Calculated properties

Task: estimate the r2SCAN with spin–orbit coupling result for Bi2Te3 (R3m) (remark: The undoped crystal's own electrons and holes change the coefficient by 10 μV/K or more up to 10¹⁸ per cm³ at 300 K, up to 10²⁰ at 600 K and up to 10²⁰ at 900 K, and the second set's often at heavier doping and lower temperature too. Those values, of which some even have their sign reversed, hang on the gap, and on giving electrons and holes the same relaxation time. r2SCAN usually makes a gap too narrow. HSE06 gives these bands a gap of 0.25 eV).
Answer: undoped Seebeck coefficient with scattering by density of states (300 K) -371 μV/K, undoped Seebeck coefficient with scattering by density of states (600 K) -228 μV/K and undoped Seebeck coefficient with scattering by density of states (900 K) -175 μV/K

Task: estimate the r2SCAN result for Sc2CO (C2/c).
Answer: permittivity at 633 nm (ε1) 7.9 and permittivity at 633 nm (ε2) 7.6

Task: estimate the PET-OMAD-S (machine-learned potential) result for Cd3Zn3S2Te4 (Cm) (+1.5% biaxial strain in the (001) plane, other dimensions held).
Answer: lowest optical phonon at the zone centre (negative if imaginary) 24.86 cm⁻¹

Q: What does r2SCAN-L give for Au6InSn (Cmmm) (+0.75% shear strain between [100] and [010])?
A: The reflectance at 589 nm is 72.63 %, the refractive index at 589 nm is 1.736, the extinction coefficient at 589 nm is 4.229, the refractive index at 193 nm is 1.173 and the extinction coefficient at 193 nm is 1.725.

Task: estimate the r2SCAN+SOC result for an Au atom occupying a Zn lattice site (next to 2 Ga and 1 Zn) in Hf2Zn3Ga (Pmm2) (1 in 18).
Answer: density of states within about 0.4 eV of the Fermi level 0.427 states/eV per atom

Task: estimate the HSE06 result for Fr4NpO5 (I4).
Answer: computed least direct gap 3.59 eV

Task: estimate the LDA result for Pb6SnS3Se4 (P1).
Answer: computed gap between filled and empty levels 0.023 eV

Task: estimate the r2SCAN with spin–orbit coupling result for Y2Se3 (Fddd).
Answer: undoped Seebeck coefficient (900 K) -353 μV/K

Task: estimate the r2SCAN with spin–orbit coupling result for LiTlMnBr4 (I-4).
Answer: magnetic anisotropy constant 0.25 MJ/m³ and magnetic anisotropy energy 0.35 meV per magnetic atom

Q: What does HSE06+D3 give for ZnWO4 (P2/c) (remark: without LO-TO splitting)?
A: The highest zone-center phonon frequency is 940 cm⁻¹.
In the lab, it shows a highest zone-centre phonon of 906 cm⁻¹ (Raman spectroscopy).

Q: What does r2SCAN give for Y6AsN2S2 (C2/m)?
A: The unscreened plasma energy of free electrons is 3.00 eV, the least unscreened plasma energy over polarisations is 2.48 eV, the lowest plasmon is 12.70 eV, the plasmonic quality −ε1/ε2 at 633 nm is 0.04, the sunlight absorbed by an opaque piece is 58 % and the daylight through a 10 nm film is 58 %.

Q: What does r2SCAN give for Cu5O2(AsO4)2 (P-1)?
A: The mean phonon frequency (Cu) is 192 cm-1, the mean phonon frequency (As) is 322 cm-1 and the mean phonon frequency (O) is 455 cm-1.

Task: estimate the r2SCAN with HSE06 band edges result for an O interstitial in α-Bi2Ti4O11 (in the growth that favours it most).
Answer: formation energy with Fermi level in mid gap 1.78 eV

Task: estimate the r2SCAN with spin–orbit coupling result for electrons in CaHf(PO4)2 (C2/m).
Answer: highest power factor over relaxation time (300 K) 5.3 ×10¹⁰ W/(m K² s), highest power factor over relaxation time (600 K) 15 ×10¹⁰ W/(m K² s) and highest power factor over relaxation time (900 K) 22 ×10¹⁰ W/(m K² s)

Task: estimate the r2SCAN+rVV10 result for a Sn (110) [I4_1/amd]/SrBiO3 (10-1) [P2_1/c] stack.
Answer: shortest distance across 1.99 Å and interface dipole 0.592 eV

Task: estimate the r2SCAN+U result for AcCo4O8 (C2/m).
Answer: mean Bader basin volume (Co) 7.0 Å³, mean Bader basin volume (Ac) 25.2 Å³ and mean Bader basin volume (O) 13.0 Å³

Q: What does LDA give for B1 RbCl?
A: The isotropic shear modulus is 9.77 GPa, the isotropic Young's modulus is 25.5 GPa, the isotropic Poisson's ratio is 0.306, the elastic constant C11 is 53.6 GPa, the elastic constant C12 is 6.0 GPa and the elastic constant C13 is 6.0 GPa.
When it is measured, the shear modulus is 7.63 GPa (rock salt, 295 K, Hill average from single-crystal stiffnesses, ultrasonic pulse), the Young's modulus is 19.73 GPa (NaCl structure, polycrystal, 298 K, Voigt-Reuss-Hill average of single-crystal constants, from single-crystal elastic constants), the Poisson's ratio is 0.297 (rock salt, 295 K, Hill average from single-crystal stiffnesses, ultrasonic pulse), the C11 is 36.1 GPa (cubic, 298 K) and the C12 is 6.12 GPa (cubic, single crystal, 300 K).

Q: What does r2SCAN give for Zr2Pt2AlSb (I-42d)?
A: The energy above hull is 0.0 meV/atom, the cohesive energy is 5.98 eV/atom, the density is 9.58 g/cm³ and the formation energy with spin-orbit coupling is -1.165 eV/atom.

Q: What does r2SCAN give for La6O6SeS2 (P-31m) (on the lattice of Yb6O6SeS2)?
A: The bulk modulus is 275 GPa.

Task: estimate the r2SCAN+rVV10 result for C26H24CoN2O12 (P-1).
Answer: magnetisation 0.056 T

Q: What does r2SCAN+U give for LiBaCrF6 (P2_1/c)?
A: The effective density of valence states at 300 K is 2.4e+21 per cm³, the distance to the next valence band of its spin is 0.00 eV and the distance to the valence top of the other spin is 2.22 eV.

Task: estimate the r2SCAN result for BaSr4Al5Sn (P-6m2).
Answer: mean Bader charge (Ba) 1.03 e, mean Bader charge (Sr) 1.25 e, mean Bader charge (Al) -0.76 e and mean Bader charge (Sn) -2.21 e

Task: estimate the r2SCAN+rVV10 result for K4Ru2OCl10 (I4/mmm).
Answer: highest phonon frequency 959 cm-1, highest longitudinal phonon frequency at gamma 959 cm-1, mean phonon frequency 191 cm-1, Debye temperature of the mean phonon frequency 367 K, widest phonon gap 437 cm-1 and zero point energy 35.5 meV/atom

Q: What does r2SCAN give for Sr2ZnAl2 (Immm)?
A: The colour CIELAB (L*) is 82, the colour CIELAB (a*) is -1, the colour CIELAB (b*) is 3 and the colour CIELAB (C*) is 3.